Al₂PtNiCo₂Mn₂ (P4̄m2) was studied in r²SCAN+SOC, where its spin magnetization μ₀M equals 1.16 T. NiYC₂ (P4/nmm) was studied in r2SCAN, where its E_f equals -0.32 eV/atom. Fe₂Mn₃Ge₃ (P6₃/mcm) was studied in r2SCAN, where its bulk resistivity times mean free path along the axis where the product is largest equals 25.7 ×10⁻¹⁶ Ω m² and its transport spin polarisation equals 32 %. Within HSE06, a F4̄3m BAs (111)B/F4̄3m BeS (111)A stack, coincidence cell 4 (remark: not checked against measurements) is found to have a ΔEv (BAs relative to BeS) of 1.92 eV. Within r²SCAN+rVV10 shifted to the HSE06 gap, ordered Ge₀.₇₅Si₀.₂₅Te (Pmn2₁) is found to have a theoretical energy difference ΔE (absorption onset minus band gap) of 0.07 eV, an optical absorption edge at 10 μm⁻¹ (direct transitions only) of 0.74 eV, a coefficient of direct absorption for 589 nm light of 120 per μm and an ideal solar cell efficiency for a 0.5 μm thick absorber with direct absorption only of 13.6 %. PdTiLa₂As₂O₂ (P4̄m2) was studied in r2SCAN, where its energy spacing of the two uppermost valence bands equals 0.00 eV. KO (Cmce) (+1.5% uniaxial strain along [100], other dimensions held) was studied in HSE06, where its mean nearest-neighbour (NN) spacing equals 2.095 Å, its minimum first-shell distance around O equals 1.494 Å and its longest center-to-vertex distance in the O coordination polyhedron equals 1.494 Å. Mg on Cu's site in CuGaOS (P21/c) (in the growth that favours it most) was studied in r²SCAN with HSE06 band edges, where its ΔEf(q = +1) with the Fermi energy at the VBM equals 1.39 eV and its ΔEf(q = 0) with the Fermi energy at the VBM equals 2.69 eV. Within r2SCAN, the (011) surface of C7HN (Pnma) is found to have a specific surface energy of 0.06 J m⁻². Within r²SCAN+U, the spinel manganese(II) chromite(100) surface (outermost layer a half layer of Mn, subsurface 2 O, from the bulk band edges) is found to have a surface ionization potential (IP) of 4.93 eV. F on O's site in α-MoO3 (Pnma) (site 4c at 0.09 0.25 0.52, in equilibrium with the phases into which the crystal would decompose) was studied in r²SCAN+rVV10 with HSE06 band edges (remark: further charges may be stable), where its defect formation energy with EF halfway between the VBM and CBM equals -0.35 eV. Ga₂RhSr (R3̄m) was studied in r2SCAN, where its hyperbolic bandwidth equals 0.60 eV and its avg. Im ε_inter for λ from 800 to 2500 nm equals 27. AlPd₂Hf₂Sb (I4̄2d) was studied in r2SCAN, where its εs equals 22.2. Pt₃SrAs (I4mm) was studied in r2SCAN, where its principal component of the electric field gradient at the strontium site equals 1.51 ×10²¹ V/m², its η of the EFG at Sr equals 0.00, its absolute value of eQV_zz/h at the strontium nucleus equals 11.1 MHz, its frequency of the uppermost Sr NQR line equals 1.85 MHz, its principal component of the electric field gradient at the arsenic site equals -4.86 ×10²¹ V/m² and its η of the EFG at As equals 0.00. Mn2Ni9Bi (P4/mmm) was studied in r2SCAN, where its shear modulus of elasticity equals 79.0 GPa, its Young's modulus E equals 206 GPa, its Poisson's ratio equals 0.30, its mass per unit volume equals 9.75 g/cc, its incompressibility K equals 171 GPa and its universal anisotropy equals 0.54. copper(I) ferrite (C2/m) (+2.4% isotropic strain within the (001) plane) was studied in PBEsol, where its cell parameter a equals 5.410 Å, its cell length b equals 2.979 Å, its length of lattice vector c equals 5.899 Å, its mass per unit volume equals 5.558 g/cc, its mean nearest-neighbour (NN) spacing equals 1.857 Å and its minimum first-shell distance around O equals 1.810 Å. When CuFeO2 (C2/m) is measured, b = 3.04 Å (4 K, neutron powder diffraction, on the paper's own axes). When unstrained CuFeO2 (delafossite, R-3m) is measured, the density is 5.41 g/cm³. Within r²SCAN+rVV10, AgNdBaTe₂Se (Cmcm) (remark: 4f levels left out) is found to have an energy above hull (E_hull) of 0.0 meV atom⁻¹, a mass per unit volume of 6.44 g/cc and a formation enthalpy with spin-orbit coupling of -1.612 eV/atom. Within r²SCAN+SOC, In₄Cu₃AgTe₈ (P1) (remark: The undoped crystal's own electrons and holes change the coefficient by 10 μV/K or more up to 10¹⁸ per cm³ at 600 K and up to 10¹⁹ at 900 K, and the second set's often at heavier doping and lower temperature too. Those values, of which some even have their sign reversed, hang on the gap, and on giving electrons and holes the same relaxation time. r2SCAN usually makes a gap too narrow. HSE06 gives these bands a gap of 0.75 eV) is found to have a Seebeck coefficient S (undoped, DOS scattering, 300 K) of -477 μV/K, a Seebeck coefficient S (undoped, DOS scattering, 600 K) of -229 μV/K and a Seebeck coefficient S (undoped, DOS scattering, 900 K) of -155 μV/K. Within r2SCAN, Ga₃CuMg₃Ge₂ (P6̄2m) is found to have a small-sphere absorption in water over the 400–700 nm range of 8.6 μm²/μm³ and a small-sphere absorption in water over the 700–1350 nm range of 3.0 μm²/μm³. Within r2SCAN, La2Pd6Al (R-3m) is found to have a plasma energy ħω_p of 4.17 eV, a Fermi velocity vF (rms) of 5.98 ×10⁵ m/s, a λ × ρ0 of 18.2 ×10⁻¹⁶ Ω m², a lowest Drude plasma frequency of 3.52 eV, a ħω_p (max) of 5.25 eV and a ρ × λ (best axis) of 12.6 ×10⁻¹⁶ Ω m². TiNa₂Cs₂Te₄ (C222) was studied in r2SCAN (remark: doubtful), where its electron effective mass equals 4.91 m_e. Bi₂ScO₄Cl (P4/mmm) was studied in SevenNet-l3i5 (machine-learned potential), where its softest optical mode frequency at q = 0 (negative if unstable) equals 43.41 1/cm. Conduction electrons in lanthanum zirconium oxide (Cmc2₁) was studied in HSE06+SOC, where its maximum PF/τ at 300 K equals 5.7 ×10¹⁰ W/(m K² s), its maximum PF/τ at 600 K equals 11 ×10¹⁰ W/(m K² s) and its maximum PF/τ at 900 K equals 15 ×10¹⁰ W/(m K² s). Fe₆ZrGe₆ (P6/mmm) was studied in PBEsol, where its resistivity ρa at T = 300 K equals 150 μΩ-cm and its c-axis resistivity at 300 K equals 120 μΩ-cm. ErSm₂Rb₃S₆ (C2/m) was studied in r²SCAN+rVV10, where its electron DOS mass mde equals 1.3 m_e, its effective density of states at the conduction band edge at 300 K equals 3.9e+19 cm⁻³, its energy separation to the next conduction band equals 0.39 eV, its hole mass equals 0.89 m_e, its hole density-of-states effective mass equals 1.8 m_e and its 300 K effective density of valence-band states NV equals 5.9e+19 cm⁻³. Within r2SCAN, Ag as a dilute alloying solute in Ti₂HfC₃ (Immm) is found to have a solution energy of Ag relative to its pure element of 4.07 eV, a solution energy of Ag referenced to its chemical potential at saturation of 4.07 eV and a relaxation volume of the Ag solute of 15.3 Å³. Sulfur on the oxygen site in a-Zr₁₈.₁₈Al₁₈.₁₈O₆₃.₆₄ (at.%) was studied in HSE06 (remark: this method failed its lab check; a learned potential made the glass), where its standard deviation of the (+2/+1) charge transition level above the VBM across sites equals 0.26 eV, its standard deviation of the (+1/0) charge transition level above the VBM across sites equals 0.11 eV and its standard deviation of the (+2/0) charge transition level above the VBM across sites equals 0.17 eV. Ga₄Yb (C2/m) was studied in r2SCAN, where its highest phonon frequency ω_max equals 263 1/cm, its first moment of the normalized phonon density of states equals 127 1/cm, its first-moment Debye temperature equals 243 K, its largest phonon DOS gap equals 43 1/cm, its energy of zero-point lattice vibrations equals 23.6 meV atom⁻¹ and its specific heat capacity at constant volume cV (T = 298 K) equals 0.265 J g⁻¹ K⁻¹. Within r²SCAN+rVV10, C12H9FN2O (Cc) is found to have a C 2p electron count per atom (filled states) of 2.7, a centroid of the occupied C 2p PDOS (E_VBM = 0) of -4.90 eV, a H 1s electron count per atom (filled states) of 0.7, a centroid of the occupied H 1s PDOS (E_VBM = 0) of -5.93 eV, an O 2p electron count per atom (filled states) of 4.6 and a centroid of the occupied O 2p PDOS (E_VBM = 0) of -2.83 eV. Al₅RhRu₄ (P4/mmm) was studied in r2SCAN, where its phonon energy ħω below which 50% of the resistivity ρ(77 K) arises equals 18 meV. Se vacancy in Cu2Al2Se3S (C2) (site 2a at 0 0.73 0) was studied in r²SCAN with HSE06 band edges, where its zero-phonon line for hole capture in charge state -1 equals 1.71 eV, its Franck–Condon relaxation energy on hole trapping by the -1 charge state equals 0.21 eV, its mean phonon energy Eph for capture of a hole by the -1 charge state equals 28 meV, its HR factor S, lower limit (h⁺ capture, charge state -1) equals 7.5, its classical NMP hole-capture barrier (initial charge state -1) equals 2.71 eV and its emission peak energy for radiative hole capture in charge state -1 equals 1.50 eV. MgMn5O9F (P1) was studied in r²SCAN+U shifted to the HSE06 gap, where its n(589 nm, E nearly ⊥ ac) equals 1.94, its principal index of refraction at λ = 589 nm with vibration direction 34° from c equals 2.28 and its refractive index at 589 nm in a direction 17° from the a axis equals 2.40.